Calculated properties

According to DFT-HSE06, LiCuPdCl6 in P42nm has a calculated minimum direct energy gap of 1.54 eV. At the DFT-HSE06 level, KAuPuS3 in Cmcm shows a calculated minimum direct energy gap of 1.46 eV. According to DFT-HSE06, Rb2Pr2PaSe6 in C2/m (remark: 4f levels left out) has a calculated minimum direct energy gap of 2.03 eV. At the DFT-HSE06 level, delafossite CuRhO2 in R-3m shows a calculated minimum direct energy gap of 3.01 eV and a calculated band gap including spin-orbit coupling of 2.26 eV. When it is measured, the optical gap is 1.9 eV (roughly, at an unstated temperature, by diffuse reflectance, on a powder). According to DFT-HSE06, CsCuBr2Cl in I4/mmm has a calculated minimum direct energy gap of 0.42 eV, a calculated band gap including spin-orbit coupling of 0.38 eV and a calculated SOC-corrected minimum direct gap of 0.42 eV. At the r2SCAN+rVV10 level, C34H30N4O12 in P-1 shows a calculated minimum direct energy gap of 1.91 eV. According to DFT-HSE06, CdUO2(TeO3)2 in C2/m has a calculated minimum direct energy gap of 3.85 eV, a calculated band gap including spin-orbit coupling of 3.65 eV and a calculated SOC-corrected minimum direct gap of 3.68 eV. According to DFT-HSE06, PaOSeI in R3m has a calculated minimum direct energy gap of 1.69 eV, a calculated band gap including spin-orbit coupling of 1.08 eV and a calculated SOC-corrected minimum direct gap of 1.24 eV.